Calculated properties

At the r²SCAN level, YNi₂Zn₅ (space group Immm, no. 71) shows a Bader volume averaged over Y sites of 16.1 Å3, a Bader volume averaged over Ni sites of 15.6 Å3 and a Bader volume averaged over Zn sites of 15.2 Å3.
At the GGA-PBEsol level, ZnHgTi2O6 (space group R3) (-1.2% uniaxial strain along [0001]) shows a lowest Γ-point phonon frequency excluding acoustic modes (imaginary reported as negative) of 84.98 cm^-1, a mean electronic dielectric constant ε∞ of 6.556, an orientationally averaged refractive index in the long-wavelength limit of 2.560 and a birefringence Δn (ne − no) of -0.212.
At the r²SCAN+rVV10 level, P4mm BaTiO₃(100)/P4₂/nmc Zn₃P₂(001) shows an interfacial work of separation of 0.953 J/m2, a minimum atom–atom distance between film and substrate of 1.94 angstrom and an interface dipole potential step ΔV of -2.32 eV.
At the HSE level, Sm₃OSF₅ (space group Pm, no. 6) (remark: 4f levels left out) shows a calculated smallest direct band-gap energy Eg,dir of 4.70 eV.
At the r²SCAN level, Au4In3Sb3 (space group P3m1) shows a width of the energy range where the principal components of Re ε differ in sign of 0.00 eV and a ⟨ε2^inter⟩ (800–2500 nm) of 71.
At the MACE-MPA-0 (machine-learned potential) level, dicobalt carbide (space group Pnnm, no. 58) (under uniaxial strain of -1.2% in the [100] direction) shows a V/N of 9.1 A^3/atom. Measurements on unstrained Co2C (Pnnm) find a volume of 9.38 Å³/atom (diffraction).
According to r²SCAN, the 119Sn Mössbauer spectrum of Mg14ZnSn (space group P-6m2) has a δ(Sn) relative to CaSnO₃ or SnO₂ of 2.27 mm/s, a ΔEQ(Sn) of -0.32 mm/s, a main component Vzz of the EFG tensor at Sn of 3.89 ×10²¹ V/m² and an EFG asymmetry parameter η at the Sn site of 0.00.
At the r²SCAN level, Fe₄Ni₅Rh₄ (space group I4/m, no. 87) shows a main component Vzz of the EFG tensor at Fe of -2.65 ×10²¹ V/m², an EFG asymmetry parameter η at the Fe site of 0.23, a main component Vzz of the EFG tensor at Rh of 1.24 ×10²¹ V/m² and an EFG asymmetry parameter η at the Rh site of 0.23.
According to r²SCAN+rVV10, Th3P4-type La₃Te₄ has a stiffness coefficient c11 of 97.6 GPa, a stiffness coefficient c12 of 37.0 GPa and a stiffness coefficient c44 of 22.2 GPa.
At the HSE06 + SOC level, p-type transport in calcium molybdate (space group C2/m, no. 12) (remark: The holes are so heavy that they may hop rather than move in bands, which the calculation assumes) shows a (PF/τ)_max (300 K) of 3.0 ×10¹⁰ W/(m K² s), a (PF/τ)_max (600 K) of 5.6 ×10¹⁰ W/(m K² s) and a (PF/τ)_max (900 K) of 6.6 ×10¹⁰ W/(m K² s).
At the r²SCAN+rVV10 level, a-SiN:H (78 at.% Si, 6 at.% N and 16 at.% H, density 2.285 g/cm³) (remark: a learned potential made the glass; this method failed its lab check; its conductivities tend to be low) shows a vibrational thermal conductivity at 100 K in the Allen–Feldman model of 0.394 W/mK, a vibrational thermal conductivity at 150 K in the Allen–Feldman model of 0.516 W/mK, a vibrational thermal conductivity at 200 K in the Allen–Feldman model of 0.588 W/mK, a vibrational thermal conductivity at 250 K in the Allen–Feldman model of 0.632 W/mK, a vibrational thermal conductivity at 400 K in the Allen–Feldman model of 0.690 W/mK and a vibrational thermal conductivity at 500 K in the Allen–Feldman model of 0.706 W/mK.
At the r²SCAN level, Hf₃Fe₂In₃ (space group P6̄2m, no. 189) shows a magnetization M of 0.31 Bohr magnetons per atom.
At the r²SCAN level, NbFe₂B₄ (space group Immm, no. 71) shows a stiffness coefficient c44 of 190 GPa, a stiffness coefficient c55 of 200 GPa and a stiffness coefficient c66 of 226 GPa.
At the r²SCAN+U level, NaTiF₄ (space group Pbcn, no. 60) shows a DOS effective mass md* of the conduction band of 26 m0, a NC (300 K) of 3.4e+21 cm^-3, a separation between the lowest conduction band and the next one of the same spin of 0.00 eV, a mh* of 25 m0, a m*_DOS,h of 22 m0 and an effective density of states at the valence band edge at 300 K of 2.6e+21 cm^-3.
At the r²SCAN+rVV10 level, MgAsSe₃ (space group R3̄, no. 148) shows a modulus of rigidity of 18.1 GPa, a Young modulus of 44.7 GPa, a Poisson ratio of 0.23, a mass density of 4.49 g cm⁻³, a B of 23.5 GPa and an elastic anisotropy (universal index) of 3.0.
At the MACE-MPA-0 (machine-learned potential) level, HgCd4S2Te3 (space group R3m) shows a lowest Γ-point phonon frequency excluding acoustic modes (imaginary reported as negative) of 20.81 cm^-1.
At the HSE06+D3(BJ) level, ordered Hf₀.₅Zr₀.₅SeTe (space group Pm, no. 6) shows an electronic density of states near the Fermi level (within about 0.2 eV) of 0.091 states/eV per atom.
According to r²SCAN, La2ZnAl3 (space group Fmmm) has a ΔEf of -0.47 eV/atom.
According to r²SCAN+U, lithium cobalt phosphate (space group C2/c, no. 15) (at a temperature of 300 K) has a third-order force as a percentage of the second-order force for classical thermal displacements of 14, a percentage of the inverse lifetime of heat-carrying phonons due to four-phonon collisions of 7 and a 100 × κC/(κP + κC) of 6.
At the r²SCAN+rVV10 level, a (010)-oriented surface of As₄Se₂S₃ (space group C2/c, no. 15) (outermost layer S, subsurface Se₂S₂, from the bulk band edges) shows a surface EA of 4.26 eV.
At the r²SCAN level, Ca4PtO6 (space group R-3c) shows a pressure shift rate of the highest-frequency vibrational mode of 5.0 cm-1/GPa, a mode Grüneisen parameter γ(ω_max) of 0.95, a minimum mode Grüneisen parameter for frequencies at or above 50 cm-1 of 0.61 and a bulk modulus (K) of 118 GPa.
According to r²SCAN+rVV10, Ge₃MoSe₆ (space group P1, no. 1) has a V/N of 25.3 A^3/atom.
According to r²SCAN, ordered Mg₀.₅Zn₀.₅In (space group P4/mmm, no. 123) has a width of the energy range where the principal components of Re ε differ in sign of 0.00 eV and a ⟨ε2^inter⟩ (800–2500 nm) of 51.
According to r²SCAN, CaNF (space group C2/m, no. 12) has a stiffness coefficient c11 of 97.3 GPa, a stiffness coefficient c12 of 49.7 GPa, a stiffness coefficient c13 of 50.7 GPa, a stiffness coefficient c22 of 147 GPa, a stiffness coefficient c23 of 68.3 GPa and a stiffness coefficient c33 of 152 GPa.